orthorhombic rhodium germanide, spin-orbit: if heavy by r2SCAN with the coupling to phonons => Sommerfeld coefficient γ (r2SCAN, SOC-corrected where applicable) 3.46 mJ/(mol K²) [measured: Sommerfeld coefficient 3.54 mJ/(mol K²) (below 6 K, from the heat capacity, on a polycrystal)]
C16 Zr2Ni (I4/mcm), spin-orbit: if heavy by r2SCAN with the coupling to phonons => Sommerfeld coefficient γ (r2SCAN, SOC-corrected where applicable) 13.07 mJ/(mol K²) [measured: Sommerfeld coefficient 14.55 mJ/(mol K²) (CuAl2 type)]
hcp cadmium, spin-orbit: if heavy by r2SCAN with the coupling to phonons => Sommerfeld coefficient γ (r2SCAN, SOC-corrected where applicable) 1.04 mJ/(mol K²) [measured: Sommerfeld coefficient 0.688 mJ/(mol K²)]
PdTe2 (P-3m1) by Eliashberg theory (on r2SCAN's linear response, with PBEsol's spin-orbit correction) => Sommerfeld coefficient γ (r2SCAN, SOC-corrected where applicable) 5.43 mJ/(mol K²), superconducting transition temperature from anisotropic Eliashberg theory in r2SCAN, including any correction for spin-orbit coupling 1.4 K, electron-phonon mass enhancement parameter λ 0.55, r2SCAN superconducting transition temperature from isotropic Eliashberg theory including any spin-orbit correction 1.2 K, relative width of the superconducting gap distribution on the Fermi surface in r2SCAN, with any spin-orbit coupling correction 65 %, London magnetic penetration depth of the defect-free crystal (r2SCAN plus any SOC correction) 50 nm [measured: Sommerfeld coefficient 6 mJ/(mol K²) (from 0.4 to 3 K, from the normal state's heat capacity, on a single crystal), electron–phonon coupling constant 0.59 (polycrystal, by McMillan's formula, McMillan formula with mu* = 0.13)]
tetragonal Ta<sub>2</sub>Se (tantalum selenide) (P4/nmm) by Eliashberg theory (on r2SCAN's linear response, with PBEsol's spin-orbit correction) => Sommerfeld coefficient γ (r2SCAN, SOC-corrected where applicable) 10.42 mJ/(mol K²), superconducting transition temperature from anisotropic Eliashberg theory in r2SCAN, including any correction for spin-orbit coupling 7.0 K, electron-phonon mass enhancement parameter λ 0.89, isotropic Migdal–Eliashberg critical temperature 6.4 K, relative width of the superconducting gap distribution on the Fermi surface in r2SCAN, with any spin-orbit coupling correction 41 %, London magnetic penetration depth of the defect-free crystal (r2SCAN plus any SOC correction) 127 nm [measured: Sommerfeld coefficient 12.39 mJ/(mol K²) (from the low-temperature heat capacity, on a polycrystal), electron–phonon coupling constant 0.61 (layered tetragonal, tP6, ceramic, by McMillan's formula, heat capacity with McMillan equation), superconducting temperature 3.8 K (by susceptibility, resistivity and heat capacity, on a polycrystal)]
NaCl-type thorium mononitride by Eliashberg theory (on r2SCAN's linear response, with PBEsol's spin-orbit correction) => Sommerfeld coefficient γ (r2SCAN, SOC-corrected where applicable) 4.42 mJ/(mol K²), superconducting transition temperature from anisotropic Eliashberg theory in r2SCAN, including any correction for spin-orbit coupling 9.1 K, electron-phonon mass enhancement parameter λ 0.798, r2SCAN superconducting transition temperature from isotropic Eliashberg theory including any spin-orbit correction 8.3 K, relative width of the superconducting gap distribution on the Fermi surface in r2SCAN, with any spin-orbit coupling correction 35 %, London magnetic penetration depth of the defect-free crystal (r2SCAN plus any SOC correction) 39 nm [measured: Sommerfeld coefficient 3.1 mJ/(mol K²)]
AlB2-type titanium diboride (P6/mmm) by r2SCAN with the coupling to phonons => Sommerfeld coefficient γ (r2SCAN, SOC-corrected where applicable) 1.06 mJ/(mol K²) [measured: Sommerfeld coefficient 1.08 mJ/(mol K²)]
rock salt scandium monosulfide, spin-orbit: if heavy by r2SCAN with the coupling to phonons => Sommerfeld coefficient γ (r2SCAN, SOC-corrected where applicable) 4.56 mJ/(mol K²) [measured: Sommerfeld coefficient 5.16 mJ/(mol K²) (below 9 K, from the specific heat, on a polycrystal)]
LaSi2 (P42/mmc) by r2SCAN with the coupling to phonons => Sommerfeld coefficient γ (r2SCAN, SOC-corrected where applicable) 5.88 mJ/(mol K²) [measured: LaSi2 (ThSi2 type, I41/amd): Sommerfeld coefficient 6 mJ/(mol K²) (polycrystal)]
B27-titanium monoboride by r2SCAN with the coupling to phonons => Sommerfeld coefficient γ (r2SCAN, SOC-corrected where applicable) 2.77 mJ/(mol K²) [measured: Sommerfeld coefficient 2.96 mJ/(mol K²)]
hexagonal titanium aluminum carbide 312 (P6<sub>3</sub>/mmc) by r2SCAN with the coupling to phonons => Sommerfeld coefficient γ (r2SCAN, SOC-corrected where applicable) 5.16 mJ/(mol K²) [measured: Sommerfeld coefficient 4.5 mJ/(mol K²) (MAX phase, low-temperature heat capacity)]
beta-molybdenum monoboride (Cmcm), spin-orbit: if heavy by r2SCAN with the coupling to phonons => Sommerfeld coefficient γ (r2SCAN, SOC-corrected where applicable) 3.16 mJ/(mol K²) [measured: MoB (phase not stated): Sommerfeld coefficient 2.32 mJ/(mol K²)]
anti-NiAs-type niobium nitride by r2SCAN with the coupling to phonons => Sommerfeld coefficient γ (r2SCAN, SOC-corrected where applicable) 0.96 mJ/(mol K²) [measured: NbN (phase not stated): Sommerfeld coefficient 2.6 mJ/(mol K²) (low-temperature specific heat)]
monoclinic Ti-Nb compound TiNb<sub>3</sub> (P2/m) by r2SCAN with the coupling to phonons => Sommerfeld coefficient γ (r2SCAN, SOC-corrected where applicable) 29.57 mJ/(mol K²) [measured: Ti0.25Nb0.75 (alloy, Im-3m): Sommerfeld coefficient 10.22 mJ/(mol K²) (low-temperature specific heat)]
rhombohedral PtTe (platinum telluride) (R-3m) by Eliashberg theory (on r2SCAN's linear response, with PBEsol's spin-orbit correction) => Sommerfeld coefficient γ (r2SCAN, SOC-corrected where applicable) 3.03 mJ/(mol K²), superconducting transition temperature from anisotropic Eliashberg theory in r2SCAN, including any correction for spin-orbit coupling 0.3 K, electron-phonon mass enhancement parameter λ 0.42, isotropic Migdal–Eliashberg critical temperature 0.2 K, London magnetic penetration depth of the defect-free crystal (r2SCAN plus any SOC correction) 43 nm, intrinsic coherence length ξ<sub>0</sub> (r²SCAN, SOC-corrected where applicable) 3083 nm [measured: Sommerfeld coefficient 3 mJ/(mol K²) (from 0.63 to 2.3 K, from the heat capacity, on a single crystal), superconducting temperature 0.57 K (by resistivity, susceptibility and heat capacity, on single crystals)]
RuB2 (Pmmn), spin-orbit: if heavy by r2SCAN with the coupling to phonons => Sommerfeld coefficient γ (r2SCAN, SOC-corrected where applicable) 1.77 mJ/(mol K²) [measured: Sommerfeld coefficient 1.65 mJ/(mol K²) (from 0.085 to 3 K, from the heat capacity, on a polycrystal)]